Calculated properties

r2SCAN+rVV10 gives Hg<sub>3</sub>HfS<sub>2</sub>Cl<sub>6</sub> (No. 14) an energy above hull of 0.0 meV/atom, a cohesive energy of 3.18 eV/atom, a density of 5.68 g/cm³ and a formation energy with spin-orbit coupling of -1.266 eV/atom.
r2SCAN+rVV10 gives C<sub>14</sub>H<sub>18</sub>N<sub>2</sub>O<sub>4</sub> (No. 2) an energy above hull of 162 meV/atom, a cohesive energy of 4.79 eV/atom and a density of 1.49 g/cm³.
r2SCAN+rVV10 gives C<sub>12</sub>H<sub>24</sub>Br<sub>2</sub>CaN<sub>6</sub>O<sub>7</sub> (No. 5) an energy above hull of 126 meV/atom, a cohesive energy of 4.48 eV/atom and a density of 1.82 g/cm³.
r2SCAN gives IrSbTe (P213) an energy above hull of 0.0 meV/atom, a cohesive energy of 4.46 eV/atom, a density of 10.94 g/cm³ and a formation energy with spin-orbit coupling of -0.459 eV/atom. In the lab, it shows a density of 11.2 g/cm³ (pyrite type, 298 K, ordered, X-ray density).
r2SCAN+rVV10 predicts that TlCu(CO<sub>3</sub>)(OH) (No. 176) has an energy above hull of 14 meV/atom, a cohesive energy of 4.63 eV/atom, a density of 5.64 g/cm³ and a formation energy with spin-orbit coupling of -1.120 eV/atom.
r2SCAN+U predicts that NaCuRhCl<sub>6</sub> (No. 15) has an energy above hull of 34 meV/atom and a density of 3.31 g/cm³.
r2SCAN predicts that FrCuF<sub>5</sub> (No. 71) has an energy above hull of 4 meV/atom, a density of 5.36 g/cm³ and a formation energy with spin-orbit coupling of -1.877 eV/atom.
r2SCAN predicts that tetragonal NaTaO3 (P4/mbm) has an energy above hull of 8 meV/atom, a cohesive energy of 6.40 eV/atom, a density of 7.05 g/cm³ and a formation energy with spin-orbit coupling of -2.888 eV/atom. Measurements on NaTaO3 (Pnma) find a density of 7.127 g/cm³ (single crystal). Measurements on NaTaO3 (orthorhombic perovskite, Pnma) find a formation enthalpy of -1378 kJ/mol (powder, 298 K, oxide melt solution calorimetry with thermochemical cycle).
r2SCAN+rVV10 gives TlScSe<sub>2</sub> (No. 194) an energy above hull of 0.0 meV/atom, a cohesive energy of 4.45 eV/atom, a density of 6.61 g/cm³ and a formation energy with spin-orbit coupling of -1.421 eV/atom.
r2SCAN gives Pb<sub>3</sub>Cu<sub>3</sub>(PO<sub>4</sub>)<sub>4</sub> (No. 15) an energy above hull of 0.0 meV/atom, a cohesive energy of 4.92 eV/atom, a density of 5.62 g/cm³ and a formation energy with spin-orbit coupling of -1.834 eV/atom.
r2SCAN gives Ba<sub>2</sub>LuNpO<sub>6</sub> (No. 225) an energy above hull of 0.0 meV/atom, a cohesive energy of 6.44 eV/atom, a density of 8.05 g/cm³ and a formation energy with spin-orbit coupling of -3.471 eV/atom.
r2SCAN+U gives Rb<sub>2</sub>BaFeO<sub>4</sub> (No. 82) an energy above hull of 68 meV/atom and a density of 4.51 g/cm³.